## Er2CoSi2 (space group C2/m)
r²SCAN results
volume per atom: 18.2 Å³ per atom
experiment: volume = 18.35 Å³/atom (diffraction)

## rubidium tetraselenotungstate (space group Pnma)
r2SCAN+rVV10 results
volume per atom: 33.0 Å³ per atom